Simulation summary

triclinic ordered In₀.₅GaAl₀.₅NP [#1] / DFT (r2SCAN) / average Ga nearest-neighbor distance 2.038 Å
tetragonal Cu₂ZnTiS₄ [#121] / DFT (r2SCAN) / maximum longitudinal piezoelectric stress coefficient 0.05 C m⁻² / maximum d33 over all directions 0.7 pC/N / max. piezo charge constant d (shear mode) 4.4 pC/N / magnitude of the piezoelectric charge constant under hydrostatic pressure 0.0 pC/N / maximum longitudinal piezoelectric voltage coefficient g33* 5.9 mV m/N / largest squared thickness coupling factor 0.0 %
trigonal PbErInCl₆ [#163] / r2SCAN+rVV10 / basal-plane hole effective mass 1.7 m₀ / hole eff. mass (c direction) 19 m₀
HgCdSe2 [P3m1], holes / r2SCAN with spin–orbit coupling (remark: The undoped crystal's own electrons and holes change the coefficient by 10 μV/K or more up to 10¹⁹ per cm³ at 300 K, up to 10¹⁹ at 600 K and up to 10²⁰ at 900 K, and the second set's often at heavier doping and lower temperature too. Those values, of which some even have their sign reversed, hang on the gap, and on giving electrons and holes the same relaxation time. r2SCAN usually makes a gap too narrow. HSE06 gives these bands a gap of 0.47 eV) / maximum power factor divided by relaxation time at 300 K 5.2 ×10¹⁰ W/(m K² s) / maximum power factor divided by relaxation time at 600 K 19 ×10¹⁰ W/(m K² s) / maximum power factor divided by relaxation time at 900 K 37 ×10¹⁰ W/(m K² s)
Hf3C2 [R-3m] / DFT (r2SCAN) / compression modulus 171 GPa
Ra3USe7 [Imm2] / hybrid DFT (HSE06) / calculated bandgap 1.8 eV
tetragonal RaCu₂O₄ [#128] / r2SCAN+U / average surface energy of the equilibrium crystal shape 0.52 J/m^2 / area fraction of the dominant facet family in the Wulff shape 81 % / equilibrium crystal shape (ECS) flatness 1 / particle elongation (Gibbs–Wulff construction) 2.74 / sphericity of the equilibrium crystal shape 0.76 / energy of formation of a 5 nm nanocrystal -1.247 eV/atom
Ra2LaSbO6 [Fm-3m] / r2SCAN shifted to the HSE06 gap / long-wavelength limit of the optical refractive index n∞ 1.96 / electronic dielectric constant 3.86 / index of refraction at 589 nm 2.00 / Vd 43 / lowest photon energy with direct absorption coefficient α_dir ≥ 1 μm⁻¹ 6.04 eV / calculated absorption edge offset above Eg 0.57 eV
tetragonal Cs₂Sr₂BiSb [#99] / r2SCAN+rVV10 / VB1–VB2 splitting 0.00 eV
B-type erbium monosilicate, at 300 K / DFT (r2SCAN) / lattice thermal conductivity 3.7 W/(m·K) / lattice thermal conductivity without isotope scattering 3.7 W/(m·K) / lattice thermal conductivity κL for 100 nm grains 2.5 W/(m·K) / thermal diffusivity due to phonons 1.6 mm²/s / CV 2.31 MJ/(m³ K) / specific-heat-weighted anharmonic phonon linewidth in percent of frequency 1.8; vs experiment: thermal conductivity = 1.3 W/(m K) (polycrystal, 295 K, hot disk)
triclinic AgRe₂O₈ [#2] / hybrid DFT (HSE06) / calculated bandgap 2.1 eV
orthorhombic Pb₃SnSeTe₂S [#25], +0.8% biaxial strain in the (001) plane / DFT (r2SCAN) / E(ε) − E(0) 1.159 meV atom⁻¹ / average in-plane stress (tensile positive) 0.732 GPa